{"compound": "Ta2MnSi3", "space_group": "P63/mmc", "method": "r²SCAN", "volume [Å³/atom]": 13.2}
{"compound": "MgMnPdPt", "space_group": "I-4m2", "method": "r²SCAN", "volume [Å³/atom]": 15.2}
{"compound": "BaCa₂Ge₂", "space_group": "P2₁/m", "method": "r²SCAN", "volume [Å³/atom]": 30.8}
{"compound": "In₃Al₂As₄Sb", "space_group": "Imm2", "method": "PET-OMat-S (machine-learned potential)", "volume [Å³/atom]": 28.3}
{"compound": "KNaCdSe₂", "space_group": "I-4m2", "method": "PBEsol", "volume [Å³/atom]": 27.4}
{"compound": "Cs₂CdSnI₆", "space_group": "Fm-3m", "method": "r2SCAN+rVV10", "volume [Å³/atom]": 44.0}
{"compound": "CuAgCdGeSe₂Te₂", "space_group": "P1", "system": "-1% uniaxial deformation along [010]", "method": "PET-MAD-S 1.6 (machine-learned potential)", "volume [Å³/atom]": 27.4}
{"compound": "Ba2RhCuSb2", "space_group": "P-6m2", "method": "r2SCAN+rVV10", "volume [Å³/atom]": 28.8}
{"compound": "C₇H₄N₂O₂Se", "space_group": "P2₁", "method": "r2SCAN+rVV10", "volume [Å³/atom]": 11.6, "experiment": "volume = 12.51 Å³/atom (273 K, diffraction)"}
{"compound": "HfZr₃V₈", "space_group": "R3m", "method": "r²SCAN", "volume [Å³/atom]": 17.0}
{"compound": "Fr₃MoF₆", "space_group": "Fm-3m", "method": "r2SCAN+U", "volume [Å³/atom]": 23.8}
{"compound": "ZnSbAs", "space_group": "P3m1", "system": "-4.5% equibiaxial strain in (0001)", "method": "PBEsol", "volume [Å³/atom]": 20.1}